First-principles data

Cd4SSe2Te in #65 / LDA / volume: 21.9 Å³/atom
B6CrO18ScSr6 in #148 / r²SCAN+U / bulk over shear modulus: 1.83 / longitudinal sound speed: 6.28 km/s / transverse sound speed: 3.53 km/s / mean sound speed: 3.93 km/s / Debye temperature: 512 K / minimum lattice thermal conductivity: 1.4 W/(m K)
Al2InLi3Te6 in #82 / DD-r²SCANH / calculated band gap: 3.11 eV
Hg2S3SeZn2 in #1, lattice fixed to that of Zn2Cd2SeS3 / PBEsol / calculated band gap: 0.35 eV
IrKSe2 in #164 / RPA@r²SCAN / energy of formation: -0.75 eV/atom
LaRh4Zn8 in I4/mmm / r2SCAN / bulk modulus: 128 GPa
Ru3Sn7 in #229 / OFR2 / calculated gap between filled and empty levels: 0.000 eV
C12H8AgN5O3 in C2 / r²SCAN+D3(BJ) / volume: 10.7 Å³/atom; vs experimental value: volume 11.46 Å³/atom (293 K, diffraction)
Al2InS3 in #12 / LDA / calculated band gap: 1.53 eV
MoVW2 in #216 / PBEsol+SOC / plasma energy: 6.9 eV / root mean square Fermi speed: 0.78 ×10⁶ m/s / states of both spins at Fermi level: 0.45 per eV per atom / electron phonon coupling lambda: 0.21 / transport electron phonon coupling: 0.21 / phonon energy below which half of the transport coupling lies: 27 meV
Ca2SbO2Se2 in C2/m / r2SCAN / states at the Fermi level: 0.20 per eV per atom
F2NbS2 in #2 / r²SCAN+D3(BJ) / mean electron mass: 2.18 m_e
clinopyroxene CaGe2MgO6, vacancy on the Ge sublattice (V_Ge) / r²SCAN with HSE06 band edges / unpaired electrons (charge +2): 0.00 / unpaired electrons (charge +1): 1 / unpaired electrons (charge 0): 2 / unpaired electrons (charge -1): 1 / unpaired electrons (charge -2): 0.00 / unpaired electrons (charge -3): 1
BiCaRh in #62 / r²SCAN+rVV10 / net moment: 0.00 μB/atom
BeHMgP in #156 / MACE-MPA-0 (machine-learned potential) / elastic constant C44: 20.77 GPa / Poisson's ratio (Hill average): 0.289 / longitudinal speed of sound in a polycrystal: 6.741 km/s / transverse speed of sound in a polycrystal: 3.674 km/s / elastic Debye temperature: 529.8 K
Bi2IO4Pr in #123, at a temperature of 600 K / r2SCAN / lattice thermal conductivity (a): 3.2 W/(m K) / lattice thermal conductivity (b): 3.2 W/(m K) / lattice thermal conductivity (c): 0.68 W/(m K)